Calculated properties

VNi5Zn4 (P4/mmm)
functional: DFT-r2SCAN
unscreened Drude ħω_p: 4.96 eV
minimum unscreened plasma energy over polarizations: 4.80 eV
lowest volume plasmon energy Ep: 13.69 eV
quasi-static Q_LSPR (−ε1/ε2) at 633 nm: 0.38
solar absorptance αs (opaque): 36 %
luminous transmittance of a 10 nm thick film: 27 %

ZnBe2Se3 (Cc)
functional: DFT-r2SCAN
remark: signs depend on the cell's orientation
piezoelectric stress coefficient e11: -0.12 C/m²
piezoelectric stress coefficient e12: 0.11 C/m²
piezoelectric stress coefficient e13: 0.00 C/m²
piezoelectric stress coefficient e15: -0.08 C/m²
piezoelectric stress coefficient e24: -0.07 C/m²
piezoelectric stress coefficient e26: 0.10 C/m²

TaRu3Si2 (P4/mmm)
functional: DFT-r2SCAN
volumetric mass density: 11.15 g/cm3
ΔE vs. competing phases: 37 meV per atom
crystal binding energy relative to isolated atoms: 6.60 eV per atom
electronic DOS g(EF): 0.55 per eV per atom

MgZn7Se8 (F-43m), calculated at 300 K
functional: DFT-r2SCAN
cubic anharmonicity of the forces at classical thermal amplitudes as a percentage of the harmonic term: 21
4ph percentage of the scattering rate of heat-carrying modes: 15

Ti4BBi2 (I4/mcm)
functional: DFT-r2SCAN
DOS at EF with SOC: 0.57 per eV per atom

LiTl11Pa4F32 (Cm)
functional: PBE0
mean atomic volume: 19.6 A^3/atom

InGaZnO4 (indium gallium zinc oxide) (P2/m), missing indium atom complexed with zinc-site magnesium, ordered alloy
functional: PBE0
remark: the host may rearrange around Mg_Zn–v_In(0); Mg_Zn–v_In can rearrange into a lower defect
metastable acceptor ionization energy (-/0): 1.61 eV

CaB2C2 (P4/mbm)
functional: DFT-r2SCAN
electronic density of states at the Fermi level N(EF): 0.11 per eV per atom

CsIrPoO6 (Imma)
functional: DFT-r2SCAN
number of 5p electrons per cesium atom in filled states: 6.0
centre of gravity of the occupied Cs 5p states with respect to the Fermi energy: -6.87 eV
number of 5d electrons per iridium atom in filled states: 6.1
centre of gravity of the occupied Ir 5d states with respect to the Fermi energy: -4.94 eV
number of 6p electrons per polonium atom in filled states: 1.4
centre of gravity of the occupied Po 6p states with respect to the Fermi energy: -5.67 eV

La2MgCSb (P4/mmm)
functional: DFT-r2SCAN
L* (CIELAB colour): 66
a*: -3
CIELAB yellow-blue coordinate b*: -3
C* value in CIELAB color space: 4

alpha-MoO3 (Pnma), O 1s core level, reference: IrO2, in space group 136
functional: DFT-r2SCAN
EB referred to the valence-band maximum (VBM): 528.33 eV
core-level shift: -1.67 eV
initial-state contribution to the binding energy shift: -2.71 eV
screening contribution to ΔEB: 1.04 eV

Rb2Mo3O10 (C2/c)
functional: DFT-r2SCAN
C46: -2.6 GPa

Mg3Pd2Au (P4/mmm)
functional: DFT-r2SCAN
mean atomic volume: 16.3 A^3/atom

SnPtS2Se2 (P-3m1)
functional: r2SCAN+D3(BJ)
frequency of the lowest Γ-point optical mode (negative values denote imaginary frequencies): 25.70 1/cm

Hg2GeSe4 (I-4)
functional: r2SCAN+rVV10 shifted to the HSE06 gap
computed absorption onset energy minus bandgap: 0.05 eV
lowest photon energy with direct absorption coefficient α_dir ≥ 10 μm⁻¹: 2.42 eV
direct optical absorption coefficient α at λ = 589 nm: 6.2 per μm
ideal solar cell efficiency for a 0.5 μm thick absorber with direct absorption only: 31.1 %

NbAs(001) (I41md)/Si2CN4(100) (Aea2)
functional: r2SCAN+rVV10
smallest cross-interface atomic separation: 2.09 Å

AlOsO4 (P-421m)
functional: DFT-r2SCAN
remark: not an altermagnet
current spin polarization P (maximized over direction): 0.00 %
maximum altermagnetic splitting ΔE_max: 0.00 eV
average altermagnetic spin splitting: 0.000 eV

α-Sr2VO4, +3% equibiaxial strain in (001)
functional: DFT-PBEsol
average DOS within approximately ±0.2 eV of the Fermi level: 0.438 states/eV per atom
electron spin polarization in an energy window around EF: 84.88 %
largest atomic spin magnetic moment: 0.639 Bohr magnetons
energy relative to the unstrained structure: 18.50 meV per atom
mean in-plane stress (negative in compression): 6.675 GPa

L12-ordered CoPt3, -1.5% equibiaxial strain in (001)
functional: DFT-HSE06
mean atomic volume: 14.5 A^3/atom
observed: unstrained CoPt3 (Pm-3m): volume 14.06 Å³/atom (diffraction)

WMoRu2 (P4/mmm)
functional: SevenNet-l3i5 (machine-learned potential)
heat of formation: 0.05 eV per atom

α-sodium cobalt oxide
functional: r2SCAN+U
√⟨u²⟩ per Cartesian component for Na at 0 K: 0.056 Å
√⟨u²⟩ per Cartesian component for Co at 0 K: 0.032 Å
√⟨u²⟩ per Cartesian component for O at 0 K: 0.048 Å

CrO(PO4) (P-1)
functional: r2SCAN+U+rVV10 shifted to the HSE06 gap
589 nm refractive index along an indicatrix axis inclined at 29° to b: 2.87
refractive index (589 nm, 24° from c): 2.29
n(589 nm) at 28° from the a axis: 3.16

Hf2SSe2Te (P3m1), uniaxially strained by +1.5% along [11-20], zero transverse strain
functional: rVV10
frequency of the lowest Γ-point optical mode (negative values denote imaginary frequencies): 19.80 1/cm

Pm-3m Ca3SnO(110) on P21/c As2S3(010)
functional: r2SCAN+rVV10
work of separation per unit area: 1.28 J/m^2
smallest cross-interface atomic separation: 2.49 Å